Computed values

Formula	Symmetry	Method	Remark	Result	observed
trigonal RbLiSbCl₆	#149	r2SCAN+rVV10	-	hole effective mass mh* in the (001) plane 21 m0	-
MnFe3O5	Cmcm	r2SCAN+U	-	atomic volume 10.2 Å3/atom	-
Tl2Ra3O5Cl2	I4/mmm	r2SCAN meta-GGA	-	distance between the nearest thallium and oxygen atoms 2.17 Å; distance between the nearest radium and oxygen atoms 2.82 Å; distance between the nearest thallium and chlorine atoms 3.19 Å	-
hexagonal Sr₅V₃O₁₂Cl (strontium chlorovanadate)	#176	r2SCAN meta-GGA	-	bulk modulus B 62 GPa	-
triclinic C₈H₈EuNO₉	#2	r2SCAN+rVV10	-	magnetization M 0.22 μB/atom	-
Au (001)/ZnF₂ (110) interface	-	r2SCAN+rVV10	-	interface spacing 2.09 Å	-
hexagonal TiPdSb	#189	r2SCAN meta-GGA	-	Vzz at the Ti nucleus 1.33 ×10²¹ V/m²; quadrupole asymmetry parameter for titanium 0.17; Ti quadrupolar coupling constant CQ (absolute value) 7.96 MHz; highest zero-field quadrupole resonance frequency of the Ti nuclei 1.70 MHz; Vzz at the Pd nucleus -0.73 ×10²¹ V/m²; quadrupole asymmetry parameter for palladium 0.97	-
cubic ordered Ti₀.₅Zr₀.₅Zn	#225	r2SCAN meta-GGA	doubtful	⟨vF⟩ 2.616 10⁵ m/s	-
tetragonal La₂Pt₄Zn₃Sn	#115	r2SCAN meta-GGA	-	orbital-resolved DOS at EF for La 5d (eV⁻¹ per La atom) 0.93; orbital-resolved DOS at EF for La 4f (eV⁻¹ per La atom) 0.11; orbital-resolved DOS at EF for Pt 5d (eV⁻¹ per Pt atom) 0.29; orbital-resolved DOS at EF for Zn 3d (eV⁻¹ per Zn atom) 0.013; orbital-resolved DOS at EF for Sn 5s (eV⁻¹ per Sn atom) 0.030; orbital-resolved DOS at EF for Sn 5p (eV⁻¹ per Sn atom) 0.82	-
cubic VWMoMn	#216	PBE0	-	calculated largest spacing between adjacent energy levels near the Fermi level 0.528 eV; calculated HOMO-LUMO gap 0.528 eV	-
hexagonal CuAlS₂ (copper aluminium disulphide)	#194	DFT-LDA	-	calculated E_gap 1.17 eV	CuAlS2 (chalcopyrite, I-42d): band gap 3.49 eV
tetragonal Au₄InSn₂Sb	#139	HSE06 hybrid DFT	-	calculated band gap in the presence of spin-orbit coupling 0.00 eV	-
tetragonal La₄Ir	#141	r2SCAN meta-GGA	-	ρλ along the worst axis 26.7 ×10⁻¹⁶ Ω m²; transport spin polarization Pt 15 %	-
orthorhombic HgF₂ (mercury difluoride)	#62	r2SCAN meta-GGA	without LO-TO splitting	ω_max(Γ) 384 1/cm	-
cubic Ni (nickel)	#225	SevenNet-l3i5 (machine-learned potential)	-	polycrystalline longitudinal sound velocity 6.065 km/s; transverse sound velocity vt of the polycrystalline aggregate 3.090 km/s; elastic-constant Debye temperature TD 465.9 K	longitudinal speed of sound 5630 m/s, or 5.63 km/s (from measured elastic properties), transverse speed of sound 3.017 km/s (fcc, polycrystal), Debye temperature 441 K (calorimetric, limit at 0 K)
tetragonal Y₃Zn	#123	PET-OMat-S (machine-learned potential)	-	elastic stiffness constant C44 31.98 GPa; isotropic Poisson ratio (VRH) 0.262; polycrystalline longitudinal sound velocity 3.917 km/s; transverse sound velocity vt of the polycrystalline aggregate 2.224 km/s; elastic-constant Debye temperature TD 242.7 K	-
orthorhombic Sr₂NiAgSn₄	#38	r2SCAN meta-GGA	-	bulk modulus B 56 GPa	-
hcp yttrium	#194	MS2	-	elastic stiffness constant C33 82.4 GPa; elastic stiffness constant C44 30.3 GPa; elastic stiffness constant C66 28.1 GPa	C33 76.9 GPa, C44 24.3 GPa (295 K, measured values compiled by Hearmon), C66 24.7 GPa
LiTiRuP	F-43m	DFT-LDA	-	lowest zone-centre optic mode frequency (negative when imaginary) 262.8 1/cm	-
RbMo3S3	P63/m	r2SCAN meta-GGA	-	Mo quadrupolar coupling constant CQ (absolute value) 3.61 MHz; highest zero-field quadrupole resonance frequency of the Mo nuclei 0.991 MHz; Vzz at the S nucleus -2.88 ×10²¹ V/m²; quadrupole asymmetry parameter for sulfur 0.11; S quadrupolar coupling constant CQ (absolute value) 4.84 MHz; highest zero-field quadrupole resonance frequency of the S nuclei 2.42 MHz	-
monoclinic CsSbBr₆	#12	HSE06 hybrid DFT	-	calculated minimum direct band gap 1.68 eV; calculated band gap in the presence of spin-orbit coupling 1.56 eV; calculated lowest direct energy gap with spin–orbit effects 1.65 eV	-
cubic HfVCo₄	#216	r2SCAN meta-GGA	-	interband ε2 at 3 eV 15; interband ε2 at 5 eV 8.4	-
rhombohedral YRh₃H₆	#155	r2SCAN meta-GGA	-	ħω_p (intraband, unscreened) 4.72 eV; plasmonic figure of merit −ε′/ε″ at 633 nm 0.12; opaque-surface solar absorptance α_sol 48 %; VLT (10 nm film) 38 %; average imaginary part of the interband relative permittivity (800–2500 nm) 19	-
orthorhombic SrAu₂SiS₄	#23	r2SCAN+rVV10 shifted to the HSE06 gap	-	calculated absorption onset energy minus bandgap 1.18 eV; direct absorption onset at α = 10 μm⁻¹ 3.28 eV; direct optical absorption coefficient α at λ = 589 nm 0.00 per μm; ideal solar conversion efficiency of a 0.5 micron thick PV cell without phonon-assisted absorption 6.2 %	-